Experimental results

Task: give the experimental result for Cd3P2 (tetragonal, P42/nmc, 40 atoms per cell).
Answer: volume of the unit cell 939.3 Å³, or 23.48 Å³ per atom

Task: give the experimental result for NaCrGe2O6 (C2/c, 40 atoms per cell, 295 K, diffraction).
Answer: volume of the unit cell 456.5 Å³, or 11.41 Å³ per atom

Q: What volume of the unit cell has been measured for C9H4F4O (P1, Z = 1, 120 K, diffraction)?
A: 199.4 Å³, or 11.08 Å³ per atom.

Q: What volume of the unit cell has been measured for Ba2HoSbO6 (Fm-3m, Z = 4, neutron powder diffraction)?
A: 595.2 Å³, or 14.88 Å³ per atom.

Task: give the experimental result for CaMg2 (P63/mmc, 12 atoms per cell, diffraction).
Answer: volume of the unit cell 343.5 Å³, or 28.62 Å³ per atom

Q: What volume of the unit cell has been measured for Bi12TiO20 (sillenite, I23, Z = 2, single crystal)?
A: 1053 Å³, or 15.96 Å³ per atom.

Q: What volume of the unit cell has been measured for Nd2CuO4 (tetragonal, I4/mmm, Z = 2)?
A: 188.6 Å³, or 13.47 Å³ per atom.